MS2 run on zinc-blende BeS (F-43m), +3% uniaxial strain along [111] finished: V/N = 14.5 Å³/atom
r2SCAN run on CrTiF5 (C2/c, #15) finished: V/N = 13.8 Å³/atom
r2SCAN run on Ti2InN MAX phase finished: V/N = 14.3 Å³/atom
r2SCAN run on Cs2TiO3 (Cmcm, #63) finished: V/N = 23.4 Å³/atom
optB88-vdW run on SnGeSSe (R3m, #160), +1.5% biaxial strain in the (0001) plane finished: V/N = 24.8 Å³/atom
PBEsol run on IrSn2 (Fm-3m, #225) finished: V/N = 21.3 Å³/atom [experiment: volume 21.22 Å³/atom (diffraction)]
optB88-vdW run on SnAsBr (P-3m1, #164) finished: V/N = 32.6 Å³/atom
r2SCAN+rVV10 run on In2TiF6 (Fm-3m, #225) finished: V/N = 16.7 Å³/atom
r2SCAN run on Ti3BPb (Pm-3m, #221) finished: V/N = 16.3 Å³/atom
SevenNet-l3i5 (machine-learned potential) run on K2PdBr4 (P4/mmm, #123), +2% uniaxial strain along [001] finished: V/N = 36.6 Å³/atom [experiment: unstrained K2PdBr4 (P4/mmm): volume 33.79 Å³/atom (diffraction)]
r2SCAN run on tetragonal rutile SnO2 finished: V/N = 12.1 Å³/atom [experiment: volume 11.91 Å³/atom (diffraction)]
r2SCAN run on W2RhB2 (Cmmm, #65) finished: V/N = 11.2 Å³/atom
PET-OMAD-S (machine-learned potential) run on RuAl (P3m1, #156) finished: V/N = 14.1 Å³/atom [experiment: RuAl (Pm-3m): volume 13.39 Å³/atom (diffraction)]
r2SCAN run on rock-salt HfN finished: V/N = 11.6 Å³/atom [experiment: volume 11.53 Å³/atom (diffraction)]
rSCAN run on YGaN2 (P-4m2, #115), at 7.5 GPa finished: V/N = 14.0 Å³/atom
r2SCAN run on TlBa2TaO6 (C2/m, #12) finished: V/N = 14.9 Å³/atom
PET-OMAD-S (machine-learned potential) run on 3C-SiC, -1% uniaxial strain along [001] finished: V/N = 10.3 Å³/atom [experiment: unstrained SiC (F-43m): volume 10.35 Å³/atom (diffraction)]
r2SCAN+rVV10 run on Lu2MgPo4 (P2/m, #10) finished: V/N = 32.9 Å³/atom
PBEsol run on Ag2AuGe (F-43m, #216) finished: V/N = 17.1 Å³/atom
PBE run on CuAl (P-6m2, #187) finished: V/N = 13.8 Å³/atom [experiment: CuAl (C2/m): volume 14.03 Å³/atom (diffraction)]
PBEsol run on B1 LaP finished: V/N = 26.7 Å³/atom [experiment: volume 27.18 Å³/atom (diffraction)]
PBE run on ZnSiN2 (P3m1, #156), +2% biaxial strain in the (10-10) plane finished: V/N = 11.1 Å³/atom
LDA run on MoZr2C2N (P3m1, #156) finished: V/N = 11.4 Å³/atom
HSEsol run on HgCd3Te4 (P-43m, #215) finished: V/N = 34.0 Å³/atom